Computed values

Crystal & Symmetry & System & experimental value & Functional & Remark & Result \\
\hline
CrSnMoO6 & P42nm & - & - & r2SCAN+U and HSE06 & - & frequency of the highest polar LO mode 785 cm-1 \\
6H-zinc monosulfide & - & external pressure of 3 GPa & ZnS (16-layer polytype, P63mc) at ambient pressure: volume = 19.78 Å³/atom (diffraction) & MACE-MPA-0 (machine-learned potential) & - & V/N 19.5 Å3/atom \\
YNi2Al3 & P6/mmm, #191 & (10-10) facet, top layer half a layer of Al, then Ni & - & DFT-r2SCAN & - & perpendicular relaxation of the outermost aluminum atoms away from the slab's central plane -0.12 Å \\
Na2CaSbH & P4/mmm, #123 & - & - & DFT-r2SCAN & - & distance to the convex hull 20 meV per atom; cohesive energy 2.53 eV per atom; ρ 3.21 g/cm3; DFT+SOC formation energy -0.708 eV per atom \\
magnesium metasilicate perovskite & - & F(O), on the 4c site with fractional coordinates (0.47, 0.25, 0.6) & - & r2SCAN with HSE06 band edges & further charges may be stable & ZPL energy for hole capture by the -1 charge state 7.02 eV; E_rel (h⁺ capture at q = -1) 2.14 eV; average phonon energy for hole capture in charge state -1 80 meV; lower-bound estimate of the Huang–Rhys parameter S for hole trapping in charge state -1 26.6; classical NMP hole-capture barrier (initial charge state -1) 2.78 eV; photoluminescence peak energy for radiative recombination of a valence-band hole with the defect in charge state -1 4.88 eV \\
LiCu2AsS4 & I-42m, #121 & - & - & DFT-HSE06 & - & calculated direct band gap 1.78 eV; calculated band gap in the presence of spin-orbit coupling 1.68 eV \\
alpha-diterbium trisulfide & - & - & - & DFT-r2SCAN & - & compression modulus 86 GPa \\
Mg2Cu2SbAs & Pm, #6 & - & - & DFT-r2SCAN & - & ΔHf -0.35 eV per atom \\
2H-silver cobaltite & - & V(O), growth conditions giving the lowest defect formation energy & - & r2SCAN with HSE06 band edges & further charges may be stable & defect formation energy ΔHD,q (q = 0, EF = EV) 2.43 eV \\
Ni6FeO7 & P63/mmc & - & - & r2SCAN+U & - & V/N 9.3 Å3/atom \\
V5Ge & P42/mmc & wavelength: 633, thickness: 10 & - & r2SCAN, from the optical spectrum & - & plasma frequency of the conduction electrons 2.08 eV \\
ScSn3 & Cmcm, #63 & (110) facet, top layer Sc, then Sn & - & DFT-r2SCAN & - & perpendicular relaxation of the outermost scandium atoms away from the slab's central plane -0.42 Å \\
YAgTa2Te6 & P-1, #2 & - & - & r2SCAN+rVV10 & - & V/N 28.5 Å3/atom \\
BaZn3Ga2 & C2/m, #12 & - & - & DFT-r2SCAN & - & absorptive part ε2 of the interband dielectric function averaged from 800 to 2500 nm 37 \\
Ti5Ni3 & P4/mmm, #123 & (110) facet, 10.5 Å thick layer & - & DFT-HSE06 & - & calculated electronic band gap 0.00 eV \\
Ti2P & Pnma, #62 & - & Ti2P (P-62m): volume = 14.75 Å³/atom (diffraction) & DFT-r2SCAN & - & V/N 14.7 Å3/atom \\